Computed values

GeSbSe3 [R-3, rhombohedral] by MACE-MPA-0+D3(BJ) (machine-learned potential) -> modulus of rigidity (Hill average) 9.77 GPa, polycrystalline Young's modulus (Hill) 25.41 GPa, elastic stiffness c11 48.79 GPa, elastic stiffness c12 17.81 GPa, elastic stiffness c13 7.11 GPa, elastic stiffness c33 34.94 GPa
hexagonal close-packed nickel, at a temperature of 300 K by r²SCAN -> median phonon MFP for thermal transport 13 nm, thermal-conductivity-weighted median phonon group velocity 2.6 km/s, median lifetime of heat-carrying phonons 4.3 ps
CrAsP [C2/m, monoclinic] by HSE06 -> calculated E_gap 0.00 eV
CsTa3O6(SeO3)2 [P-3m1, trigonal], (10-12) surface, terminated by O over O and Se, from the bulk band edges by r²SCAN -> surface IP 7.82 eV
CaTiN2 [I-42d, tetragonal] by PBEsol -> lowest q = 0 optical phonon frequency ν_opt (minus sign if imaginary) 156.2 cm-1, mean electronic dielectric constant ε∞ 7.052, directionally averaged long-wavelength refractive index 2.655, refractive index difference ne − no -0.071
IrSCl [P3m1] by r2SCAN shifted to the HSE06 gap + spin-orbit coupling -> refractive index at 589 nm (E ⊥ c) 3.41, refractive index at 589 nm for light polarized along c 2.66
NaSmCoWO6 [P21] by r2SCAN+U -> energy separation to the next valence band of the same spin 0.00 eV
Al2SiTe [I-42d, tetragonal] by DD-RSH-CAM with spin-orbit coupling -> calculated E_gap 1.54 eV
KMgCl3 (potassium magnesium chloride) [P4/mbm, tetragonal] by r²SCAN (remark: has imaginary modes) -> phonon ω_min (imaginary modes negative) -31 cm-1, maximum phonon frequency 349 cm-1, maximum longitudinal phonon frequency at the Gamma point 349 cm-1
Ti2Re [I4/mmm, tetragonal] by r²SCAN -> crystal density 9.73 g/cm³, E_coh 5.90 eV/atom, N(EF) 0.553 per eV per atom
MgPo (magnesium polonide) [F-43m, cubic] by r2SCAN+rVV10 -> E_form -0.73 eV/atom
ordered Cd0.6Zn0.4Se0.6Te0.4 [Cm, monoclinic] by LDA (remark: doubtful: it includes the strain energy of another functional's geometry) -> E_form -0.47 eV/atom
K5CuSb2 [R-3m, rhombohedral], hole-type charge carriers by HSE06 + spin-orbit coupling -> highest power factor normalised by the relaxation time at 300 K 5.2 ×10¹⁰ W/(m K² s), highest power factor normalised by the relaxation time at 600 K 12 ×10¹⁰ W/(m K² s), highest power factor normalised by the relaxation time at 900 K 16 ×10¹⁰ W/(m K² s)
SO3 (sulfur trioxide) [P21/c, monoclinic], vanadium substitutional on S, on 1 of 8 sublattice sites by PBEsol -> total spin magnetic moment of the cell 1 Bohr magnetons, largest on-site spin moment 0.744 Bohr magnetons
Cu15Nb2V3S20 [P-42m] by r²SCAN -> energy above hull (E_hull) 1 meV atom⁻¹, E_coh 4.33 eV/atom, crystal density 4.03 g/cm³
Co2VSi2 [I4/mmm, tetragonal] by WC -> D(E) averaged from about 0.2 eV below to about 0.2 eV above EF 0.703 states/eV per atom
Ti5Ni2Ge [I4/mcm, tetragonal] by r²SCAN -> mean Ti Bader volume 12.0 Å³, mean Ni Bader volume 18.4 Å³, mean Ge Bader volume 24.1 Å³
MnNi3Al2 [P-3m1, trigonal] by r²SCAN -> electric field gradient Vzz at Mn -0.62 ×10²¹ V/m², Mn quadrupolar asymmetry parameter ηQ 0.00, magnitude of CQ(Mn) 4.93 MHz, highest Mn NQR frequency 1.48 MHz, electric field gradient Vzz at Al 0.40 ×10²¹ V/m², Al quadrupolar asymmetry parameter ηQ 0.00
Bi4V2O11 [P1, triclinic] by r2SCAN+rVV10 shifted to the HSE06 gap -> refractive index at 22° from [001] at a wavelength of 589 nm 2.17, refractive index at 589 nm nearly normal to the ac plane 2.19, refractive index for 589 nm light polarised at an angle of 36° to the a-axis 2.27
Hf2ON2 [P1] by r²SCAN -> effective hole mass 23° away from the [011] direction 2.2 mₑ, effective hole mass 25° away from the [110] direction 2.9 mₑ, effective hole mass 9° away from the [1−11] direction 4.0 mₑ
BaZnOS (barium zinc oxysulfide) [Cmcm, orthorhombic] by rVV10 -> calculated E_gap 2.12 eV; vs measured: band gap 3.9 eV (powder, diffuse reflectance)
Na2Zn(CO3)2 [R-3, rhombohedral] by HSE06 -> calculated E_gap 5.74 eV
Li2Sc2NiPdPb2 [P-4m2] by r²SCAN -> hole effective mass in the ab plane 0.36 mₑ, hole mass parallel to the c-axis 0.37 mₑ
Y2In3Ge [Pmm2, orthorhombic] by r²SCAN -> reflectance at a wavelength of 450 nm 56 %, reflectance at a wavelength of 550 nm 58 %, reflectance at a wavelength of 633 nm 59 %, reflectance at a wavelength of 650 nm 59 %
NdCu2Ge2 [I4/mmm] by r²SCAN -> ε1 at 633 nm -0.75, imaginary permittivity ε″ at 633 nm 17
Na3ScF6 (sodium hexafluoroscandate) [P21/c, monoclinic], conduction electrons by r2SCAN + spin-orbit coupling (remark: The electrons are so heavy that they may hop rather than move in bands, which the calculation assumes) -> thermoelectric power (TEP) at 900 K with doping of 1e+18 per cubic centimetre -1055 μV K⁻¹, thermoelectric power (TEP) at 900 K with doping of 1e+19 per cubic centimetre -861 μV K⁻¹, thermoelectric power (TEP) at 900 K with doping of 1e+20 per cubic centimetre -663 μV K⁻¹, thermoelectric power (TEP) at 900 K with doping of 1e+21 per cubic centimetre -466 μV K⁻¹
SrNiRu2O8 [C2/m, monoclinic] by r²SCAN -> average nickel spin moment with its induced spin polarisation included 1.56 Bohr magnetons, average ruthenium spin moment with its induced spin polarisation included 1.76 Bohr magnetons
Zn2In3MnS8 [R-3m, rhombohedral] by LDA -> total magnetic moment per atom 0.16 μ_B/atom
CaGa2As2 [P63/mmc, hexagonal], (10-10) surface, terminated by Ga (out of GaAs) over As (out of GaAs) and Ca, from the bulk band edges by r²SCAN -> surface IP 2.92 eV
FePdAs [P21/m, monoclinic] by r²SCAN -> electric field gradient Vzz at Fe 2.34 ×10²¹ V/m², Fe quadrupolar asymmetry parameter ηQ 0.39, electric field gradient Vzz at As -4.50 ×10²¹ V/m², As quadrupolar asymmetry parameter ηQ 0.25, magnitude of CQ(As) 33.8 MHz, highest As NQR frequency 17.1 MHz
Ba2NiPt3Sn4 [P-4m2, tetragonal] by r²SCAN -> magnitude of CQ(Ni) 1.60 MHz, highest Ni NQR frequency 0.799 MHz
CaFeO3 (calcium ferrate(IV)) [Imma, orthorhombic] by r2SCAN+U -> saturation magnetization 0.87 T, spin polarization of the density of states at the Fermi level 100 %